Experiments find that ErVO4 (I41/amd, 24 atoms per cell, X-ray powder diffraction) has a volume of the unit cell of 316.4 Å³. Experiments find that K3Cu2F7 (Sr3Ti2O7 type, I4/mmm, Z = 2, single crystal, X-ray diffraction) has a volume of the unit cell of 354.4 Å³. Experiments find that KGdMo2O8 (Pbcn, Z = 4, 293 K, diffraction) has a volume of the unit cell of 744.3 Å³. Experiments find that KCl (Fm-3m, 8 atoms per cell) has a volume of the unit cell of 241.8 Å³. Experiments find that Lu2C3N6 (R-3c, hexagonal axes, 66 atoms per cell, 293 K, diffraction) has a volume of the unit cell of 998.8 Å³. Experiments find that Tm2Te2S2O13 (P-1, Z = 2, 100 K, diffraction) has a volume of the unit cell of 545.2 Å³. Experiments find that H4C5NClO (Fdd2, Z = 16, 298 K, diffraction) has a volume of the unit cell of 2237 Å³. Experiments find that LaNbO3 (cubic, Pm-3m, 5 atoms per cell, powder, slight oxygen excess, Debye-Scherrer X-ray diffraction) has a volume of the unit cell of 64.96 Å³. Experiment gives YB2C2 (P4/mbm, Z = 2, powder X-ray diffraction) a volume of the unit cell of 102 Å³. Experiments find that CuH3C5I4N (P-1, 28 atoms per cell, 223 K, diffraction) has a volume of the unit cell of 566.2 Å³. Experiment gives Gd4C2Br3 (Pnma, 36 atoms per cell, diffraction) a volume of the unit cell of 823.6 Å³. Experiments find that FeTe (NiAs type (B8), P63/mmc, 4 atoms per cell) has a volume of the unit cell of 71.15 Å³. Experiments find that Sn4As3 (R-3m, hexagonal axes, Z = 3, diffraction) has a volume of the unit cell of 519.9 Å³. Experiments find that NdGa3Cu (I4mm, 10 atoms per cell, 200 K, diffraction) has a volume of the unit cell of 182.9 Å³. Experiments find that CoTe2 (pyrite, Pa-3, Z = 4, synthesized under high pressure) has a volume of the unit cell of 252.2 Å³. Experiment gives LuSiIr (Pnma, Z = 4, diffraction) a volume of the unit cell of 203.6 Å³. Experiment gives RbBr (Fm-3m, 8 atoms per cell, diffraction) a volume of the unit cell of 322.1 Å³. Experiments find that LiLuF4 (I41/a, 24 atoms per cell) has a volume of the unit cell of 277.6 Å³. Experiment gives Y2Mn2O7 (pyrochlore, Fd-3m, 88 atoms per cell, 300 K, powder diffraction) a volume of the unit cell of 970.9 Å³. Experiments find that SiSn6O8 (P63mc, 30 atoms per cell, diffraction) has a volume of the unit cell of 563.2 Å³. Experiments find that CdNi3N (Pm-3m, 5 atoms per cell, powder XRD) has a volume of the unit cell of 56.99 Å³. Experiments find that Ir3Ga5 (P-4n2, 32 atoms per cell, 298 K) has a volume of the unit cell of 481.5 Å³. Experiments find that TbB4 (P4/mbm, 20 atoms per cell, diffraction) has a volume of the unit cell of 204.3 Å³. Experiments find that NiGe (Pnma, Z = 4, powder, X-ray diffraction) has a volume of the unit cell of 109 Å³. Experiment gives FeSe (P4/nmm, 4 atoms per cell, 293 K, diffraction) a volume of the unit cell of 78.59 Å³. Experiment gives Ba2MnS3 (Pnma, 24 atoms per cell, 25 K, diffraction) a volume of the unit cell of 656.5 Å³. Experiment gives Ba4Sb2O (I4/mmm, 14 atoms per cell, diffraction) a volume of the unit cell of 469.7 Å³. Experiments find that KAg2SbS4 (I-42m, 16 atoms per cell, crystal structure determination) has a volume of the unit cell of 400.1 Å³. Experiments find that SrAg5 (P6/mmm, Z = 1, diffraction) has a volume of the unit cell of 128.8 Å³. Experiments find that AgF (rocksalt, Fm-3m, 8 atoms per cell, 298 K) has a volume of the unit cell of 119.1 Å³. Experiments find that Tl3Co(NO2)6 (Fm-3, Z = 4) has a volume of the unit cell of 1232 Å³. Experiment gives CaZn2Sb2 (trigonal CaAl2Si2 type, P-3m1, Z = 1, 173 K, single crystal x-ray diffraction) a volume of the unit cell of 126.9 Å³.